Computed values

r2SCAN meta-GGA gives cubic Pt<sub>4</sub>PdLa (#216) a V/N of 18.2 A^3/atom. Stillinger-Weber (force field) predicts that monoclinic Zn<sub>3</sub>Hg<sub>3</sub>Se<sub>3</sub>STe<sub>2</sub> (#8) has a V/N of 26.7 A^3/atom. r2SCAN meta-GGA predicts that orthorhombic Ir<sub>3</sub>Ca<sub>2</sub>Ge<sub>4</sub> (#64) has a V/N of 17.6 A^3/atom. PBE+U predicts that spinel ZnCr2S4 (Fd-3m) has a V/N of 18.4 A^3/atom. As measured, ZnCr2S4 (Fd-3m) has a volume of 17.78 Å³/atom (diffraction). optB86b-vdW predicts that tetragonal Al<sub>3</sub>CuTi<sub>4</sub> (#123) has a V/N of 15.5 A^3/atom. r2SCAN meta-GGA predicts that tetragonal InCuGeS<sub>4</sub> (#82) has a V/N of 22.4 A^3/atom. rev-vdW-DF2 predicts that trigonal ordered HfS<sub>1.5</sub>Te<sub>0.5</sub> (#156) has a V/N of 23.6 A^3/atom. r2SCAN meta-GGA gives orthorhombic RhLa<sub>5</sub>Ge<sub>2</sub> (#55) a V/N of 29.2 A^3/atom. r²SCAN+rVV10 gives tetragonal In<sub>3</sub>AgAs<sub>2</sub>S<sub>2</sub> (#115) a V/N of 26.1 A^3/atom. GGA-PBEsol predicts that Ti3NiS6 (R-3) (+3% uniaxial strain along [1-100]) has a V/N of 16.3 A^3/atom. As measured, unstrained Ti3NiS6 (R-3) has a volume of 16.95 Å³/atom (diffraction). r²SCAN+rVV10 predicts that monoclinic Rh<sub>4</sub>TiSc<sub>3</sub>AsTe<sub>3</sub> (#6) has a V/N of 17.9 A^3/atom. r2SCAN meta-GGA predicts that orthorhombic SnAlAgSe<sub>4</sub> (#74) has a V/N of 24.1 A^3/atom. r²SCAN+rVV10 gives rhombohedral titanium diselenide (#166) a V/N of 22.7 A^3/atom. As measured, TiSe2 (P-3m1) has a volume of 21.60 Å³/atom (diffraction). DFT-LDA gives monoclinic Na<sub>4</sub>H<sub>2</sub>O<sub>2</sub>BrCl (#6) (-1% uniaxial strain along [010]) a V/N of 14.6 A^3/atom. r²SCAN+rVV10 predicts that C14H9Cl2NO5 (P-1) has a V/N of 11.0 A^3/atom. GGA-PBEsol predicts that orthorhombic CoNb<sub>4</sub> (#72) has a V/N of 16.4 A^3/atom.